[vdW-DF3-opt2] tetragonal yttrium disilicide, +1% (110) biaxial strain: mean atomic volume = 19.4 Å^3/atom; vs experiment: unstrained YSi2 (P6/mmm): volume = 17.53 Å³/atom (diffraction)
[r2SCAN meta-GGA] CaYTe2 (P4/mmm, tetragonal): mean atomic volume = 30.4 Å^3/atom
[r2SCAN meta-GGA] B1 yttrium monosulfide: mean atomic volume = 21.1 Å^3/atom; vs experiment: volume = 20.65 Å³/atom (diffraction)
[DFT (PBEsol)] LiZr4In (Cmmm, orthorhombic): mean atomic volume = 21.0 Å^3/atom
[r2SCAN meta-GGA] CsKCoH3 (P3m1): mean atomic volume = 26.4 Å^3/atom
[SG4] Mg2SbN3 (C2/c, monoclinic): mean atomic volume = 12.7 Å^3/atom
[AM05] LiCoO2 (P63/mmc): mean atomic volume = 8.1 Å^3/atom; vs experiment: LiCoO2 (R-3m): volume = 8.06 Å³/atom (diffraction)
[r2SCAN meta-GGA] La2Mg3Ni2Al (Cm, monoclinic): mean atomic volume = 21.4 Å^3/atom
[r2SCAN+rVV10] Nb3As4 (Cm, monoclinic): mean atomic volume = 17.7 Å^3/atom
[r2SCAN meta-GGA] Ni2RhIn (F-43m, cubic): mean atomic volume = 13.7 Å^3/atom
[revPBE0] CdB2PbO6 (R-3, rhombohedral): mean atomic volume = 11.5 Å^3/atom
[r2SCAN meta-GGA] BaIr (P63/mmc, hexagonal): mean atomic volume = 30.3 Å^3/atom